Computed values

At the DFT-r2SCAN level, BaSr5S2Te2Se2 in Pm, No. 6 shows a V/N of 33.1 Å³/atom.
At the DFT-PBEsol level, ordered In0.5Ga0.5As in R3m, No. 160 shows a V/N of 25.4 Å³/atom.
According to DFT-r2SCAN, the Mg-Ti-Mn compound MgTi5Mn4 in P4/mmm, No. 123 has a V/N of 14.8 Å³/atom.
According to DFT-HSE06, the Sr-Mg-Ga compound SrMg6Ga2 in P4/mmm, No. 123 has a V/N of 23.8 Å³/atom.
According to DFT-PBEsol, B20 MnSi has a V/N of 11.3 Å³/atom. In experiments on it, the volume is 11.82 Å³/atom (diffraction).
According to DFT-r2SCAN, CaB2C6 in Fmm2, No. 42 has a V/N of 11.4 Å³/atom.
At the rev-vdW-DF2 level, AuGeSb in F-43m (+3% uniaxial strain along [110]) shows a V/N of 23.8 Å³/atom.
At the DFT-r2SCAN level, the Gd-Pd-Pb compound Gd2Pd2Pb in P4/mbm, No. 127 shows a V/N of 22.9 Å³/atom. In experiments on Gd2Pd2Pb (P4/mbm), the volume is 22.54 Å³/atom (diffraction).